r²SCAN+U gives Sr₂(VO)₃(SeO₃)₅ (Pnma, no. 62) a mean atomic volume of 14.6 Å³ per atom. As measured, it has a volume of 14.57 Å³/atom (293 K, diffraction). PET-MAD-S 1.6 (machine-learned potential) predicts that TaRh₂Ga (P4/mmm, no. 123) has a lowest Γ-point phonon frequency excluding acoustic modes (imaginary reported as negative) of 105.5 cm⁻¹. DFT-HSE06 gives an aluminum substitutional on germanium (AlGe) in Cu₂CdGeSe₃S (Cm, no. 8) a trap level Et − Ev (0/−) of 0.04 eV and a trap depth Ec − Et (0/−) of 0.98 eV. r²SCAN+rVV10 with HSE06 band edges predicts that the hexagonal NbSi₂(0001)/half-Heusler NbFeSb(110) contact (remark: this method failed a lab check: a barrier's change between two metals on one substrate) has an Ec − EF at the interface of 0.02 eV and an EF − Ev at the interface of 1.23 eV. DFT-r2SCAN predicts that Sc2Pd6Be (Fm-3m) has a G of 48 GPa and a Young's modulus of elasticity of 132 GPa. HSE06+SOC predicts that holes in Li4SrN2 (I41/amd) has a thermoelectric power (TEP) at 900 K with doping of 1e+18 per cubic centimetre of 820 μV K⁻¹, a thermoelectric power (TEP) at 900 K with doping of 1e+19 per cubic centimetre of 622 μV K⁻¹, a thermoelectric power (TEP) at 900 K with doping of 1e+20 per cubic centimetre of 424 μV K⁻¹ and a thermoelectric power (TEP) at 900 K with doping of 1e+21 per cubic centimetre of 231 μV K⁻¹. r²SCAN+U predicts that Bi₂MnPd₃O₈ (P1̄, no. 2) has a ρ × λ (worst axis) of 306 ×10⁻¹⁶ Ω m² and a transport spin polarisation of 8 %. optB88-vdW predicts that TiNb6Ga (Amm2) has a mean atomic volume of 17.7 Å³ per atom. DFT-r2SCAN predicts that HfNb₃Re₂B₄ (Amm2, no. 38) has a net magnetization of 0.00 μB/atom. r²SCAN+rVV10 gives LiTl₂CuSe₂ (Ibam, no. 72) an electron effective mass me* along the a direction of 0.19 m₀, an effective mass of electrons along the crystallographic b axis of 0.29 m₀ and a me* along c of 0.42 m₀. DFT-r2SCAN predicts that Y₆WO₁₂ (R3̄, no. 148) (at T = 300 K) has a phononic part of the thermal conductivity for heat flow along the crystallographic a axis of 4.1 W/(m K), a κL,b of 4.1 W/(m K) and a κ_lat (c axis) of 5.4 W/(m K). DFT-r2SCAN gives CaPdCuGe₂ (I4̄m2, no. 119) a small-sphere absorption in water over the 400–700 nm range of 23 μm²/μm³ and a small-sphere absorption in water over the 700–1350 nm range of 8.0 μm²/μm³. DFT-HSE06 predicts that an oxygen-site vacancy (VO) in ilmenite LiNbO₃ (remark: further charges may be stable) has a trap level Et − Ev (2+/0) of 3.99 eV, a trap depth Ec − Et (2+/0) of 1.51 eV, a trap level Et − Ev (0/−) of 4.72 eV, a trap depth Ec − Et (0/−) of 0.77 eV, a trap level Et − Ev (−/2−) of 4.79 eV and a trap depth Ec − Et (−/2−) of 0.71 eV. PET-OMat-S (machine-learned potential) gives LaCu₄In (F4̄3m, no. 216) (biaxial ε∥ = -2%, (001) plane) (remark: without LO-TO splitting) a maximum zone-center phonon frequency (no LO-TO splitting) of 225 cm⁻¹. BEEF-vdW gives ZrPt (Cmcm, no. 63) a formation energy from the elements of -1.05 eV per atom. Experimentally, it has a formation enthalpy of -190 kJ/mol, or -0.99 eV/atom. HLE17 gives Cd₂MnS₃ (P6₃mc, no. 186) (biaxial ε∥ = +3%, (112̄0) plane) (remark: not the ground state) a net magnetization of 0.83 μB/atom. DFT-r2SCAN gives the (001) surface of La₂Ag₃Ga (Pmm2, no. 25) (Ag termination above Ag and La and, on the other side, La termination above Ag) a surface energy averaged over both terminations of 1.08 J/m² and an average isotropic surface stress (positive = tensile) of 0.2 N/m. r²SCAN+U predicts that BaNiCo₃O₈ (R3̄m, no. 166) has a vibrational free energy at 50 K of 75 meV per atom, a vibrational free energy at 100 K of 74 meV per atom, a vibrational free energy at 200 K of 67 meV per atom, a vibrational free energy at 298 K of 53 meV per atom, a vibrational free energy at 600 K of -22 meV per atom and a vibrational free energy at 1000 K of -177 meV per atom. r²SCAN+rVV10 gives a neutral aluminum-site vacancy (VAl) (site 3 of 3) in TiCo₆Al₅ (Cmmm, no. 65) (36 atoms per supercell, pure elements as reference) (remark: doubtful: it includes the strain energy of another functional's geometry) a formation energy E_f of 3.04 eV. DFT-r2SCAN gives LiPO₃ (P2₁/c, no. 14) a first-order pressure coefficient of the electronic gap of 70.2 meV/GPa, a calculated band-gap deformation potential dE_g/d ln V of -2.37 eV, a calculated volume deformation potential of the minimum direct band gap of -2.37 eV and a modulus of hydrostatic compression of 33.8 GPa. Measurements on LiPO3 (amorphous) find a bulk modulus of 35.1 GPa (293 K). r²SCAN with HSE06 band edges predicts that O vacancy in Cu2MoO4 (Fddd) (in the growth that favours it most) has a defect formation energy at the valence band maximum (q = 0) of 2.52 eV, a defect formation energy at the valence band maximum (q = -1) of 4.38 eV and a defect formation energy at the valence band maximum (q = -2) of 6.83 eV. DFT-r2SCAN gives MgBeMn₂Te₄ (Cm, no. 8) (under uniaxial strain of +3% in the [010] direction) a hole eff. mass (directional harmonic avg.) of 0.806 m₀ and a maximum site-projected spin moment of 4.363 Bohr magnetons. r²SCAN+rVV10 predicts that amorphous AlSiBaSrOx (Al:Si:Ba:Sr = 71:16:8:5) (remark: a learned potential made the glass; this method failed its lab check; its conductivities tend to be low) has an AF thermal conductivity at 600 K of 1.23 W/(m K). r²SCAN+SOC predicts that conduction electrons in BaAg₂TiSe₃S (P1, no. 1) (remark: The undoped crystal's own electrons and holes change the coefficient by 10 μV/K or more up to 10¹⁸ per cm³ at 600 K and up to 10¹⁹ at 900 K, and the second set's often at heavier doping and lower temperature too. Those values, of which some even have their sign reversed, hang on the gap, and on giving electrons and holes the same relaxation time. r2SCAN usually makes a gap too narrow. HSE06 gives these bands a gap of 1.33 eV) has a thermoelectric power (TEP) at 600 K with doping of 1e+18 per cubic centimetre of -656 μV K⁻¹, a thermoelectric power (TEP) at 600 K with doping of 1e+19 per cubic centimetre of -490 μV K⁻¹, a thermoelectric power (TEP) at 600 K with doping of 1e+20 per cubic centimetre of -296 μV K⁻¹ and a thermoelectric power (TEP) at 600 K with doping of 1e+21 per cubic centimetre of -133 μV K⁻¹.